First-principles data

Compound & Symmetry & System & Theory & Remark & Result & expt. \\
\hline
Cs2Ti3O7 & C2/c & - & r²SCAN+rVV10 & - & heat of formation -3.02 eV per atom & - \\
Rh2In9 & P21/c & - & r2SCAN & - & imaginary part of the interband dielectric function averaged over 800–2500 nm 55.0; spectrally averaged (700–1350 nm) volume-normalised absorption of a small nanosphere in water 3.2 μm² per μm³; spectrally averaged (400–700 nm) volume-normalised absorption of a small nanosphere in water 10.4 μm² per μm³ & - \\
VPtTe4 & P2/m, monoclinic & -1.5% isotropic strain within the (100) plane & LDA & - & calculated VBM–CBM gap 0.00 eV & - \\
AgF3 (silver trifluoride) & C2221, orthorhombic & - & r2SCAN & - & total magnetic moment per atom 0.00 μB/atom & - \\
Sc3Mn3Fe10As8 & P4mm & - & r2SCAN & - & total magnetic moment per atom 0.00 μB/atom & - \\
B1 hafnium carbide & - & (001)-plane biaxial strain: +2%, cell clamped out of plane & PBEsol & - & average distance from each atom to its closest neighbor 2.303 Å; shortest C–neighbor distance in the first coordination shell 2.303 Å; longest C–X distance (X = first-shell neighbor) 2.349 Å & - \\
Ru2Ir & P-3m1 & - & PBEsol & - & phonon-limited in-plane resistivity ρ_ab at 300 K 7.153 micro-ohm cm; phonon-limited electrical resistivity ρ_c at 300 K 10.71 micro-ohm cm; total EPC strength λ 0.579; electron MFP at 300 K 6.079 nm & - \\
L10 titanium aluminide & - & - & MEAM (force field) & - & volume per atom 16.5 Å³/atom & - \\
GaAlP2 & P-4m2, tetragonal & - & PBEsol & without LO-TO splitting & highest-frequency Γ mode without LO–TO splitting 434 cm-1 & - \\
Ca3Pd & Cmcm & - & PBEsol & - & volume per atom 30.2 Å³/atom & - \\
TiTaCu2 & P4/mmm, tetragonal & - & LDA & - & heat of formation 0.06 eV per atom & - \\
SrCdSi & P-6m2 & - & r2SCAN & without LO-TO splitting & highest-frequency Γ mode without LO–TO splitting 272 cm-1 & - \\
NbNi4 & I4/m, tetragonal & - & PBE & - & total magnetic moment per atom 0.00 μB/atom & - \\
CsVMoCl6 & P3m1, trigonal & - & r²SCAN+U+rVV10 & - & D_calc 2.95 g/cm^3 & - \\
LiBiF6 (lithium hexafluorobismuthate) & R-3, rhombohedral & - & r2SCAN & - & volume per atom 13.2 Å³/atom & volume = 13.55 Å³/atom (diffraction) \\
ZnSe (zinc selenide) & - & - & GW (G0W0@PBE) & - & calculated VBM–CBM gap 2.40 eV & band gap = 2.82 eV \\